Simulation summary

Sr2Zn2As3 (C2/m) was studied in r2SCAN, where its density equals 5.25 g/cm³, its energy above competing phases equals -2 meV/atom and its cohesive energy equals 3.12 eV/atom.
Within r2SCAN, LaCoC2 (Amm2) is found to have a volume of 13.6 Å³ per atom.
Within PBEsol, ScNi (Pm-3m) is found to have a Poisson's ratio (Hill average) of 0.314, a longitudinal speed of sound in a polycrystal of 5.755 km/s, a transverse speed of sound in a polycrystal of 2.998 km/s and an elastic Debye temperature of 402.8 K.
Within rSCAN, NaCl-type barium telluride (uniaxial strain ∥ [110]: -1.5%) is found to have a hole mass (harmonic mean over directions) of 0.406 m_e, an energy relative to the unstrained cell of 1.197 meV/atom and a uniaxial stress, positive in tension of -0.565 GPa.
A two-dimensional structure of BiAsSe2Te (2L, parallel, top-layer Te over bottom-layer Se) was studied in HSEsol, where its computed smallest direct gap equals 1.023 eV.
Within HSE06, Ge2SeS (Pmc21) is found to have a formation energy of -0.22 eV per atom.
Within LDA, a two-dimensional structure of tantalum diselenide (TaSe2) (bilayer, 0° twist, Se at the hollow site) is found to have a computed band gap of 0.00 eV.
Within r2SCAN, YZnAsO (P4/nmm) is found to have an electron effective mass of 0.88 electron masses.
Within PBE+D3(BJ), GeSi3O8 (C2/m) is found to have a computed band gap of 3.78 eV.
TlCuSnSe3 (C2/m) (temperature: 300) was studied in Boltzmann equation in PET-MAD, on a structure that the potential relaxed and DFT didn't, where its mean lattice thermal conductivity at 300 K by the Boltzmann equation in a learned potential equals 0.61 W/(m K), its lattice thermal conductivity in its best direction at 300 K by the Boltzmann equation in a learned potential equals 0.78 W/(m K), its lattice thermal conductivity in its worst direction at 300 K by the Boltzmann equation in a learned potential equals 0.29 W/(m K), its ratio of the best direction's lattice thermal conductivity to the worst's at 300 K by the Boltzmann equation in a learned potential equals 2.71, its mean lattice thermal conductivity with one isotope of each element at 300 K by the Boltzmann equation in a learned potential equals 0.61 W/(m K) and its mean width of the phonons, as a share of their frequency, at 300 K by the Boltzmann equation in a learned potential equals 4.0 %.
Within PBEsol, quartz (silicon dioxide) (P3121) (uniaxial strain ∥ [0001]: +3.6%) is found to have a volume of 13.3 Å³ per atom. Measurements on unstrained SiO2 (P3221) find a volume of 12.55 Å³/atom (diffraction).
Y2SbO2 (P-3m1) was studied in r2SCAN+rVV10, where its density equals 5.85 g/cm³, its energy above competing phases equals 74 meV/atom, its cohesive energy equals 6.38 eV/atom and its states at Fermi level equals 0.25 per eV per atom.
Within Boltzmann equation in r2SCAN, La2NI2Br (Ibam) (temperature: 300) is found to have a mean lattice thermal conductivity in r2SCAN at 300 K of 0.79 W/(m K), a lattice thermal conductivity in its worst direction at 300 K by the Boltzmann equation in r2SCAN of 0.37 W/(m K), a ratio of the best direction's lattice thermal conductivity to the worst's at 300 K by the Boltzmann equation in r2SCAN of 4.04, a mean width of the phonons, as a share of their frequency, at 300 K by the Boltzmann equation in r2SCAN of 6.5 % and a share of the lattice thermal conductivity that is tunnelling between modes at 300 K by the Boltzmann equation in r2SCAN of 23 %.
Within r2SCAN, SrCeF6 (P21/m) (spin polarization neglected) is found to have a volume of 13.8 Å³ per atom.
CsAc2Ag5Au (P-6m2) was studied in r2SCAN, where its volume equals 29.9 Å³ per atom.
LiAgCl2(110) (P4/mmm) (slab thickness = 13.3 Å) was studied in HSE06@PBE, where its surface ionization energy equals 5.96 eV.